WCr4Ga (F-43m, cubic); r²SCAN; energy above hull 292 meV/atom; cohesive energy 3.89 eV/atom; states at Fermi level 0.54 per eV per atom; unenhanced Sommerfeld coefficient 7.62 mJ/(mol K²); density 10.12 g/cm³; formation energy with spin-orbit coupling 0.246 eV/atom
MgNi15Ge4 (P4/mmm, tetragonal); r²SCAN; energy above hull 23 meV/atom; cohesive energy 4.55 eV/atom; states at Fermi level 0.55 per eV per atom; unenhanced Sommerfeld coefficient 26.0 mJ/(mol K²); density 8.89 g/cm³
CrB-type YbSi (Cmcm); r²SCAN; energy above hull 0.0 meV/atom; cohesive energy 4.08 eV/atom; states at Fermi level 0.99 per eV per atom; unenhanced Sommerfeld coefficient 4.66 mJ/(mol K²); density 7.67 g/cm³; formation energy with spin-orbit coupling -0.755 eV/atom [observed: density = 8.169 g/cm³ (X-ray), formation enthalpy = -102.2 kJ/mol (298 K, Knudsen effusion mass spectrometry and weight loss)]
Ag5Sn (C2, monoclinic); r²SCAN; energy above hull 15 meV/atom; cohesive energy 2.92 eV/atom; states at Fermi level 0.29 per eV per atom; unenhanced Sommerfeld coefficient 4.08 mJ/(mol K²); density 9.98 g/cm³; formation energy with spin-orbit coupling 0.017 eV/atom
HfPdAu6 (C2/m, monoclinic); r²SCAN; energy above hull 44 meV/atom; cohesive energy 4.16 eV/atom; states at Fermi level 0.41 per eV per atom; unenhanced Sommerfeld coefficient 7.76 mJ/(mol K²); density 17.47 g/cm³; formation energy with spin-orbit coupling -0.304 eV/atom
Sr5In9 (R-3m, rhombohedral); r²SCAN; energy above hull 80 meV/atom; cohesive energy 2.72 eV/atom; states at Fermi level 0.38 per eV per atom; unenhanced Sommerfeld coefficient 12.7 mJ/(mol K²); density 5.77 g/cm³
LaAuGaAl2 (Imm2, orthorhombic); r²SCAN; energy above hull 31 meV/atom; cohesive energy 4.18 eV/atom; states at Fermi level 0.24 per eV per atom; unenhanced Sommerfeld coefficient 2.85 mJ/(mol K²); density 7.37 g/cm³; formation energy with spin-orbit coupling -0.727 eV/atom
Hf2Cu2In (P4/mbm, tetragonal); r²SCAN; energy above hull 12 meV/atom; cohesive energy 4.85 eV/atom; states at Fermi level 0.52 per eV per atom; unenhanced Sommerfeld coefficient 6.15 mJ/(mol K²); density 11.39 g/cm³; formation energy with spin-orbit coupling -0.273 eV/atom
Mg3Zn8Ga (R3m); r²SCAN; energy above hull 50 meV/atom; cohesive energy 1.72 eV/atom; states at Fermi level 0.28 per eV per atom; unenhanced Sommerfeld coefficient 7.8 mJ/(mol K²); density 5.74 g/cm³
Ru5Ir (P-62m, hexagonal); r²SCAN; energy above hull 0.0 meV/atom; cohesive energy 6.47 eV/atom; states at Fermi level 0.72 per eV per atom; unenhanced Sommerfeld coefficient 10.20 mJ/(mol K²); density 14.19 g/cm³; formation energy with spin-orbit coupling -0.042 eV/atom
LaPd2Ag3 (P6/mmm, hexagonal); r²SCAN; energy above hull 14 meV/atom; cohesive energy 3.88 eV/atom; states at Fermi level 0.29 per eV per atom; unenhanced Sommerfeld coefficient 4.08 mJ/(mol K²); density 9.41 g/cm³
SnNbSe2 (R-3m, rhombohedral); r²SCAN; energy above hull 130 meV/atom; cohesive energy 4.34 eV/atom; states at Fermi level 0.38 per eV per atom; unenhanced Sommerfeld coefficient 3.64 mJ/(mol K²); density 6.41 g/cm³; formation energy with spin-orbit coupling -0.647 eV/atom